Simulation summary

K1 Li1 Pa1 S3 in Cmcm | r2SCAN shifted to the HSE06 gap | computed absorption edge offset above E_g: 0.05 eV | direct absorption edge (α = 10 μm⁻¹): 4.95 eV | direct optical absorption coefficient α at λ = 589 nm: 0.00 per μm | ideal solar cell efficiency for a 0.5 μm thick absorber with direct absorption only: 10.4 %
F6 Fe1 V1 in R3̄ | r2SCAN+U | specific heat c_v at 298 K: 0.747 J g⁻¹ K⁻¹
Sc2 Zn5 Zr1 in Amm2 | r²SCAN | ratio of absorption cross-section to particle volume for a small sphere suspended in water at wavelengths of 400 to 700 nm: 17 μm²/μm³ | ratio of absorption cross-section to particle volume for a small sphere suspended in water at wavelengths of 700 to 1350 nm: 5.2 μm²/μm³
CsRb2LaBr6 in P21/c | HSE | computed minimum direct band gap: 5.77 eV | computed energy gap including spin-orbit interaction: 5.63 eV | computed spin-orbit-corrected direct band-gap energy: 5.63 eV
delafossite silver ferrite in R3̄m | r2SCAN+U | closest Fe–O contact distance: 2.03 Å | closest Ag–O contact distance: 2.09 Å
GaAs/In₀.₆₂₅Al₀.₂₅Ga₀.₁₂₅As₀.₁₈₇₅P₀.₈₁₂₅ interface (substrate: GaAs(001)) | HSE06 + spin-orbit coupling | E_c(In₀.₆₂₅Al₀.₂₅Ga₀.₁₂₅As₀.₁₈₇₅P₀.₈₁₂₅) - E_c(GaAs): 0.138 eV | E_v(GaAs) - E_v(In₀.₆₂₅Al₀.₂₅Ga₀.₁₂₅As₀.₁₈₇₅P₀.₈₁₂₅): 0.407 eV | computed bandgap of GaAs: 1.304 eV | computed bandgap of In₀.₆₂₅Al₀.₂₅Ga₀.₁₂₅As₀.₁₈₇₅P₀.₈₁₂₅: 1.849 eV
GeC (germanium carbide) in R3̄m, under biaxial strain of +1.5% in the (101̄0) plane | GFN1-xTB (tight binding) | mean atomic volume: 13.2 A^3/atom
TaN(001) (rock salt type) covered by Fe(110) | r2SCAN+rVV10 | contact angle: 77 degrees | equilibrium interface separation d_eq: 2.11 Å
ordered Sr₀.₅Ca₀.₅Si in Amm2 | r²SCAN | mean imaginary dielectric constant ε₂ due to interband transitions at wavelengths of 800 to 2500 nm: 8.4
CdGaAsSe in R3m | r2SCAN+rVV10 | shear modulus of elasticity: 28 GPa | Young's modulus: 74 GPa
C17H13AgClN3O4S in P-1 | r2SCAN+rVV10 | avg. Bader vol. (Cl): 27.6 Å3
Mg1 Ni2 Ti1 in Fm3̄m, using the MgZrNi₂ cell parameters | LDA (VWN) | magnetic moment per atom: 0.00 μB/atom
MgO (magnesium oxide) in Fm3̄m, (100) surface, MgO termination above MgO, from the bulk band edges | r²SCAN | surface ionisation energy: 5.44 eV [experiment: surface ionisation energy 6.7 eV (rock-salt, (100) face)]
hexagonal NbN(101̄0) on top of tetragonal Y₂Ge₂O₇(100) | r2SCAN+rVV10 with HSE06 band edges (remark: this method failed a lab check: a barrier's change between two metals on one substrate) | barrier height Φ_Bn: 1.88 eV | barrier height Φ_Bp: 3.95 eV
K3B6O10Br in R3m | r²SCAN | elastic tensor component C11: 133 GPa | elastic tensor component C12: 27.7 GPa | elastic tensor component C13: 41.1 GPa | elastic tensor component C33: 62.5 GPa | elastic tensor component C44: 43.1 GPa | elastic tensor component C14: 19.5 GPa
Al1 Sn1 Ti4 in C2/m | r²SCAN | minimum Ti–Ti interatomic distance: 2.78 Å | closest Ti–Al contact distance: 2.83 Å | closest Ti–Sn contact distance: 2.88 Å
BN(110) (zinc blende type) covered by TiN(001) | r2SCAN+rVV10 (remark: this method failed its lab check) | work of separation W_sep: 0.76 J/m2 | work of adhesion (capped at twice the metal surface energy): 0.76 J/m2 | contact angle: 125 degrees
Cd1 Cs1 Se3 Tb1 in Cmcm, at T = 300 K | r2SCAN+rVV10 | cubic anharmonic force as a percentage of the harmonic force at classical thermal displacements: 21 | percent of heat-carrying phonon scattering due to four-phonon processes: 15 | percentage of lattice thermal conductivity from wave-like tunnelling: 6
orthorhombic-I ZrO2 in Pbca, O and Zr on each other's sites, charge: 0 | r²SCAN (remark: ends as another defect, in which an exchanged atom lies far from the site that it was given) | energy required to interchange two atoms on nearby lattice sites: 15.04 eV
AgAlTe₂ (silver aluminum telluride) in P4̄m2 | r2SCAN+rVV10 | mean atomic volume: 30.2 A^3/atom [experiment: AgAlTe2 (I-42d): volume 29.31 Å³/atom (diffraction)]
Ga5 Sc1 Zn1 in P4/mmm | r²SCAN | unscreened Drude plasma energy: 6.66 eV | smallest eigenvalue of the unscreened plasma frequency tensor: 6.54 eV | lowest bulk plasmon energy: 14.05 eV | plasmonic quality factor −ε_1/ε_2 at 633 nm: 0.72 | absorptance averaged over the solar spectrum in the opaque limit: 25 % | visible light transmission (VLT) through a 10 nm film: 15 %
Al2 Co1 Mn5 Ta4 in P4̄m2 | r²SCAN | magnetization μ_0M (r2SCAN): 0.27 T
Co1 Fe2 Mn2 Ni3 in Fmmm | HSE (remark: doubtful: it includes the strain energy of another functional's geometry) | formation enthalpy: 0.12 eV atom⁻¹
FeSi2 in P4/mmm, -2.4% biaxial strain in the (001) plane | HISS | min. optical phonon freq. at Γ (imag. as negative): 253.9 cm⁻¹
As1 Bi1 Ca4 I2 in P2/m | r2SCAN shifted to the HSE06 gap + spin-orbit coupling | refractive index n (λ → ∞): 2.53 | clamped-ion dielectric permittivity ε(∞): 6.41 | index of refraction n for 589 nm light: 2.95 | zero-frequency electronic birefringence Δn(0): 0.056 | birefringence Δn at 589 nm: 0.272 | direct absorption edge (α = 1 μm⁻¹): 1.59 eV
Cu2 O5 Y2 in Pna2₁ | r2SCAN and HSE06 | elastic tensor component C11: 222 GPa | elastic tensor component C12: 76.6 GPa | elastic tensor component C13: 110 GPa | elastic tensor component C22: 196 GPa | elastic tensor component C23: 86.4 GPa | elastic tensor component C33: 217 GPa
Al8 La3 Zn3 in Immm | r²SCAN | Bader partial charge averaged over La sites: 1.25 e | Bader partial charge averaged over Zn sites: -0.86 e | Bader partial charge averaged over Al sites: -0.15 e
chalcopyrite MgSnAs2 in I-42d | r2SCAN and r2SCAN+rVV10 (remark: signs depend on the cell's orientation) | EO coefficient r63: -3.92 pm/V | EO coefficient r41: -3.66 pm/V
Ca4 F2 O7 Si2 in P2₁/c, S_F, Wyckoff position 4e at (0.43, 0.51, 0.6) | r2SCAN with HSE06 band edges | zero-phonon energy for electron capture at a centre of charge 0: 4.21 eV | reorganisation energy λ for electron capture by a centre of charge 0: 1.27 eV | average phonon energy for electron capture in charge state 0: 53 meV | lower limit of the Huang-Rhys parameter for electron capture at q = 0: 24.0 | luminescence band maximum for radiative capture of an electron by the defect with charge 0: 2.94 eV
Al9 Pt2 Sr1 in I4₁/amd | r²SCAN | electronic density of states at the Fermi level N(E_F): 0.32 per eV per atom
Ca3BiP in Pnma | r2SCAN+rVV10 | one-dimensional rms displacement of Ca atoms at 298 K: 0.132 Å | one-dimensional rms displacement of Bi atoms at 298 K: 0.127 Å | one-dimensional rms displacement of P atoms at 298 K: 0.098 Å
Au1 Co2 Te4 in Fd3̄m | HSE | computed band gap E_g: 0.00 eV